Computed values

Calculations on amorphous Hf55Si36Ta9 oxide with r2SCAN+rVV10 (remark: a learned potential made the glass; this method failed its lab check; its conductivities tend to be low) yield a thermal conductivity at room temperature from Allen-Feldman theory of 0.599 W/(m K) and an α(300 K) of 0.281 mm²/s.

With BEEF-vdW, we obtain for cervantite (antimony tetroxide) a V/N of 13.8 Å3/atom. Experimentally, it has a volume of 12.83 Å³/atom (diffraction).

Calculations on RhBO3 (R-3c, No. 167) (T/K = 300) with r2SCAN yield a 50% quantile of the κ_L-weighted phonon frequency distribution for a 100 nm grain size of 154 cm^-1 and a 90% quantile of the κ_L-weighted phonon frequency distribution for a 100 nm grain size of 284 cm^-1.

Calculations on Rb3PuF6 (P2_1/c, No. 14) with r2SCAN yield an E_hull of 30 meV per atom, an atomisation energy per atom of 4.48 eV atom⁻¹, a mass density of 4.67 g/cm3 and a heat of formation with spin-orbit effects included of -3.385 eV atom⁻¹.

With rev-vdW-DF2, we obtain for NaYSeTe (I2_12_12_1, No. 24) (remark: doubtful: it includes the strain energy of another functional's geometry) a formation energy from the elements of -1.27 eV atom⁻¹.

Calculations on IrSbSe (Pca21) with r2SCAN + SOC (remark: The undoped crystal's own electrons and holes change the coefficient by 10 μV/K or more up to 10¹⁸ per cm³ at 900 K, and the second set's often at heavier doping and lower temperature too. Those values hang on the gap, and on giving electrons and holes the same relaxation time. r2SCAN usually makes a gap too narrow. HSE06 gives these bands a gap of 1.55 eV) yield an intrinsic Seebeck coefficient along the a axis at 600 K of -182 μV K⁻¹, an intrinsic Seebeck coefficient along the a axis at 900 K of -199 μV K⁻¹, a S_b (undoped, 600 K) of -58 μV K⁻¹, a S_b (undoped, 900 K) of -123 μV K⁻¹, a c-axis Seebeck coefficient α_c (undoped, T = 600 K) of -77 μV K⁻¹ and a c-axis Seebeck coefficient α_c (undoped, T = 900 K) of -142 μV K⁻¹.

Calculations on NaAlGe (P4/nmm, No. 129) with PBE+D3 yield a V/N of 20.6 Å3/atom. Measurements on it find a volume of 21.46 Å³/atom (diffraction).

Calculations on PdCuZn4 (C2/m) with r2SCAN yield a modulus of rigidity (G) of 31.8 GPa, an elastic modulus of 88.1 GPa, a Poisson's ratio of 0.39, a mass density of 8.87 g/cm3, a bulk modulus B of 129 GPa and a universal anisotropy index A^U of 14.